Simulation summary

[isotropic Eliashberg theory in r2SCAN] monoclinic Pt₂IrRa₆ (space group C2/m): Tc obtained from the isotropic Eliashberg equations with the r²SCAN functional = 0.0 K
[isotropic Eliashberg theory in r2SCAN] Nb2CAs MAX phase (space group P63/mmc): Tc obtained from the isotropic Eliashberg equations with the r²SCAN functional = 1.0 K; vs expt.: superconducting temperature = 2 K (roughly)